With r2SCAN+rVV10, we obtain for PmScSiO₅ [No. 14] a volume of 12 Å³ per atom.
Calculations on In₃BN₂P₂ [No. 156] (at 6 GPa) with PBEsol yield a computed band gap of 0.0 eV.
Calculations on Be₃(AsO₄)₂·2H₂O [No. 15] with r2SCAN yield a field gradient Vzz (As) of 7.07 ×10²¹ V/m², a field gradient's asymmetry (As) of 0.43, a quadrupole coupling size (As) of 53.1 MHz and a highest NQR line (As) of 27.4 MHz.
Calculations on C₁₄H₁₂BrF₃O₂ [No. 4] with r2SCAN+rVV10 yield a mean Bader basin volume (C) of 9.1 Å³, a mean Bader basin volume (H) of 6.4 Å³, a mean Bader basin volume (O) of 15.9 Å³, a mean Bader basin volume (Br) of 36.6 Å³ and a mean Bader basin volume (F) of 15.8 Å³.
With PBEsol, we obtain for K₂GeF₂Cl₄ [No. 139] a formation energy of -1.9 eV per atom.
With MACE-MPA-0 (machine-learned potential), we obtain for ordered Cs₀.₅K₀.₅InPb [No. 99] (+1.12% shear strain between [100] and [001]) a lowest optical phonon at the zone centre (negative if imaginary) of 36.66 cm⁻¹.
With r2SCAN+U, we obtain for wolframite-type manganese tungstate a rms displacement along one axis at 298 K (Mn) of 0.083 Å, a rms displacement along one axis at 298 K (W) of 0.066 Å and a rms displacement along one axis at 298 K (O) of 0.084 Å.
Calculations on LiZrRhPb [No. 216] with PBEsol yield a lowest optical phonon at the zone centre (negative if imaginary) of 148.4 cm⁻¹.
Calculations on ordered Sr₀.₅Ca₀.₅CO₃ [No. 148] with SCAN+rVV10 yield a hole mass (harmonic mean over directions) of 2.694 m_e.
With PBEsol, we obtain for pyrite-type palladium disulfide (at 4 GPa) a volume of 16 Å³ per atom. Experimentally, PdS2 (Pbca) at ambient pressure has a volume of 18.99 Å³/atom (diffraction).
Calculations on Fr₂LiYBr₆ [No. 225] with r2SCAN+rVV10 yield an energy above hull of 0.0 meV/atom, a density of 5.06 g/cm³ and a formation energy with spin-orbit coupling of -2.074 eV/atom.
Calculations on La3PTe2 [Immm] with r2SCAN+rVV10 yield a unscreened plasma energy of free electrons of 3.90 eV, a least unscreened plasma energy over polarisations of 2.91 eV, a lowest plasmon of 1.53 eV, a width of clear window above plasmon of 0.00 eV, a sunlight absorbed by an opaque piece of 61 % and a daylight through a 10 nm film of 71 %.
Calculations on Zr5Zn3 [P4/mmm] with r2SCAN yield a formation energy of -0.2 eV per atom.
Calculations on AlSi₂ON₃ [No. 11] with DD-r2SCANH yield a computed band gap of 6.5 eV. Experiment gives AlSi2ON3 (beta-sialon, P63/m) a band gap of 6.2 eV (ceramic).
With r2SCAN+rVV10, we obtain for the (13̄2) CuIn₃Al₈Sb₁₂ surface [No. 1] a surface energy of 0.7 J/m².
With r2SCAN, we obtain for Ba4ZnIn [P4/mmm] a resistivity from phonons at 300 K (in the basal plane) of 39.83 μΩ cm, a resistivity from phonons at 300 K (along c) of 93.27 μΩ cm, an electron-phonon coupling constant λ of 0.325 and an electrons' mean free path at 300 K of 6.130 nm.
With r2SCAN, we obtain for CoNi [No. 164] a states at the Fermi level of 0.72 per eV per atom.
With r2SCAN, we obtain for the (001) Sr₃Ti₂O₅F₄ surface [No. 139] (TiO₂ termination above SrO, from the bulk band edges) a surface ionization energy of 5.8 eV.
Calculations on the N_O-Al_Si complex in zircon (ZrSiO₄) with r2SCAN yield a binding energy (positive if they attract) (Al_Si(-1) + N_O(0) → Al_Si–N_O(-1)) of -0.26 eV and a binding energy (positive if they attract) (Al_Si(-1) + N_O(-1) → Al_Si–N_O(-2)) of -0.88 eV.
With r2SCAN with HSE06 band edges, we obtain for V on Zn's site in Zn2BeO3 [Imm2] (in the growth that favours it most) (remark: further charges may be stable) a formation energy with Fermi level in mid gap of 0.08 eV.
With r2SCAN + SOC, we obtain for hole-type charge carriers in ordered SrSe₀.₅S₀.₅ [No. 166] a Seebeck coefficient at 300 K (doping 1e+18 per cm³) of 483 μV/K, a Seebeck coefficient at 300 K (doping 1e+19 per cm³) of 293 μV/K, a Seebeck coefficient at 300 K (doping 1e+20 per cm³) of 140 μV/K and a Seebeck coefficient at 300 K (doping 1e+21 per cm³) of 47 μV/K.
Calculations on SrRh(BO3)2 [R-3] with r2SCAN yield a unscreened plasma energy of free electrons of 1.00 eV, a least unscreened plasma energy over polarisations of 0.43 eV, a lowest plasmon of 0.82 eV, a width of clear window above plasmon of 0.72 eV, a sunlight absorbed by an opaque piece of 83 % and a daylight through a 10 nm film of 82 %.
With r2SCAN, we obtain for Ti4Ga3 [P6/mmm] a formation energy of -0.5 eV per atom.
Calculations on Ga₄VO₈ [No. 12] with PBEsol+DMFT at 600 K yield a magnetic ions' share of the states at the poorer edge of the gap by DMFT, taken as 0 if there is no gap or a wide band sets it of 84 %.
With r2SCAN+U, we obtain for BaMn(SO₄)₂ [No. 148] a net magnetic moment of 0.4 μB per atom.
Calculations on SrIr₃Ge₂ [No. 191] with r2SCAN yield a mean Bader charge (Sr) of 1.44 e, a mean Bader charge (Ir) of -0.75 e and a mean Bader charge (Ge) of 0.41 e.
Calculations on BeSiAsP [No. 24] with r2SCAN yield a hole mass (along a) of 0.38 m_e, a hole mass (along b) of 0.39 m_e and a hole mass (along c) of 0.41 m_e.
Calculations on I_Se in 2H epsilon-gallium selenide (site 2g at 0 0 0.35, in the growth that favours it most) with r2SCAN+rVV10 with HSE06 band edges yield a formation energy with Fermi level in mid gap of 1.42 eV.
Calculations on C15 HfCo₂ with r2SCAN yield a largest atomic moment of 1.34 μB, a magnetisation of 0.58 T, a size of the spin polarisation at Fermi level of 8 % and a lead of parallel spins over the best other order of 70 meV per magnetic atom.
Calculations on CoAs₂ (cobalt diarsenide) [No. 61] with r2SCAN yield an energy above hull of 35 meV/atom, a cohesive energy of 3.73 eV/atom and a density of 7.59 g/cm³. Experiment gives CoAs2 (P21/c) a density of 7.2 g/cm³.
Calculations on C₁₄H₈CuF₄N₄O₄ [No. 2] with r2SCAN+rVV10 yield a bulk modulus of 17 GPa.
Calculations on Sc₇P₃ [No. 186] with r2SCAN (remark: metallic, and in good metals electrons carry most of the heat) yield a bulk over shear modulus of 1.76, a longitudinal sound speed of 6.62 km/s, a transverse sound speed of 3.77 km/s, a mean sound speed of 4.19 km/s, a Debye temperature of 461 K and a minimum lattice thermal conductivity of 1.1 W/(m K).